At the r2SCAN level, Sn2K3I7 (I4/mmm) shows a calculated density of 3.59 g/cc, a signed distance to the hull of all other phases (positive above) of 67 meV per atom and a cohesive energy E_c of 2.54 eV atom⁻¹.
At the PBEsol level, dhcp La (P63/mmc) shows a calculated density of 6.708 g/cc, an average nearest-neighbour interatomic distance of 3.632 Å, a unit-cell edge length a of 3.668 Å, a unit-cell edge length c of 11.80 Å and an average La-site bond length (12 nearest neighbors) of 3.650 Å. When it is measured, the density is 6.15 g/cm³ (hexagonal) and a = 3.77, c = 12.159 Å (double hcp, 298 K).
According to r2SCAN+rVV10, SnCs4SiP4 (C2) has a calculated density of 3.89 g/cc and a cohesive energy E_c of 3.13 eV atom⁻¹.
At the r2SCAN+U level, TiFe7O12 (C2/m) shows a calculated density of 4.85 g/cc and a signed distance to the hull of all other phases (positive above) of 37 meV per atom.
According to r2SCAN+rVV10, La6B2N7 (C2/m) has a calculated density of 6.76 g/cc, a signed distance to the hull of all other phases (positive above) of 17 meV per atom, a cohesive energy E_c of 6.35 eV atom⁻¹ and a total DOS at the Fermi energy of 0.08 per eV per atom.
According to r2SCAN+U, Co2CaO4 (Fd-3m) has a calculated density of 4.93 g/cc and a signed distance to the hull of all other phases (positive above) of 132 meV per atom.
According to r2SCAN+rVV10, LiOH·2H2O (I4cm) has a calculated density of 1.56 g/cc, a signed distance to the hull of all other phases (positive above) of 7 meV per atom and a cohesive energy E_c of 3.70 eV atom⁻¹.
At the r2SCAN+rVV10 level, La2PCl3 (Pn-3m) shows a calculated density of 4.25 g/cc, a signed distance to the hull of all other phases (positive above) of 220 meV per atom and a cohesive energy E_c of 4.96 eV atom⁻¹.
At the r2SCAN level, FeCo2LiS4 (C2) shows a calculated density of 3.44 g/cc, a signed distance to the hull of all other phases (positive above) of 20 meV per atom and a cohesive energy E_c of 4.15 eV atom⁻¹.
According to r2SCAN, Cu7K3Cs2P4 (P-3m1) has a calculated density of 3.93 g/cc, a signed distance to the hull of all other phases (positive above) of 18 meV per atom and a cohesive energy E_c of 3.14 eV atom⁻¹.
At the r2SCAN level, KY(SO4)2 (C2) shows a calculated density of 3.14 g/cc, a signed distance to the hull of all other phases (positive above) of 11 meV per atom and a cohesive energy E_c of 5.03 eV atom⁻¹.
At the r2SCAN level, Ti2Pt6B (Fm-3m) shows a calculated density of 16.02 g/cc and a cohesive energy E_c of 6.15 eV atom⁻¹.
At the r2SCAN level, Re2C (P63/mmc) shows a calculated density of 18.48 g/cc, a cohesive energy E_c of 7.65 eV atom⁻¹ and a total DOS at the Fermi energy of 0.24 per eV per atom.
At the r2SCAN level, Nb3S7 (P-6) shows a calculated density of 3.73 g/cc, a signed distance to the hull of all other phases (positive above) of 166 meV per atom, a cohesive energy E_c of 4.94 eV atom⁻¹ and a total DOS at the Fermi energy of 0.41 per eV per atom.
At the PBEsol level, weberite-type TaY3O7 (C2221) shows a calculated density of 6.447 g/cc, an average nearest-neighbour interatomic distance of 2.089 Å, a unit-cell edge length a of 7.468 Å, a b-axis length of 10.44 Å, a unit-cell edge length c of 7.398 Å and a first-shell ⟨d⟩ at the Y site of 2.319 Å. When TaY3O7 (C2221) is measured, a = 7.424, b = 10.476, c = 7.452 Å (diffraction, on the paper's own axes).
According to r2SCAN+rVV10, ScCs5Te8 (I-4) has a calculated density of 4.30 g/cc and a cohesive energy E_c of 2.98 eV atom⁻¹.
According to r2SCAN+rVV10, NaCsS3 (Cmc21) has a calculated density of 2.73 g/cc and a cohesive energy E_c of 3.06 eV atom⁻¹.
At the r2SCAN level, NiAs-type FeS (P63/mmc) shows a calculated density of 4.87 g/cc, a cohesive energy E_c of 4.24 eV atom⁻¹ and a total DOS at the Fermi energy of 0.676 per eV per atom. Experiment gives it a density of 4.84 g/cm³ (NiAs type) and a cohesive energy of 4.14 eV per atom (NiAs type).
According to r2SCAN, Sn13Au6Co8Zr13 (R3) has a calculated density of 9.03 g/cc, a signed distance to the hull of all other phases (positive above) of 19 meV per atom and a cohesive energy E_c of 4.95 eV atom⁻¹.
At the r2SCAN+U level, Co2Cs3O5 (Cm) shows a calculated density of 4.10 g/cc.
According to r2SCAN, Re3PS3 (P-1) has a calculated density of 8.60 g/cc, a signed distance to the hull of all other phases (positive above) of 29 meV per atom and a cohesive energy E_c of 5.51 eV atom⁻¹.
At the r2SCAN+rVV10 level, In2Sn2Te3 (R-3m) shows a calculated density of 6.44 g/cc, a cohesive energy E_c of 3.10 eV atom⁻¹ and a total DOS at the Fermi energy of 0.097 per eV per atom.
At the r2SCAN+D4 level, GeCH6 (Cmc21) shows a calculated density of 1.62 g/cc and a signed distance to the hull of all other phases (positive above) of 121 meV per atom.
According to r2SCAN, AcRh (Fm-3m) has a calculated density of 10.14 g/cc, a signed distance to the hull of all other phases (positive above) of 133 meV per atom, a cohesive energy E_c of 5.10 eV atom⁻¹ and a total DOS at the Fermi energy of 0.09 per eV per atom.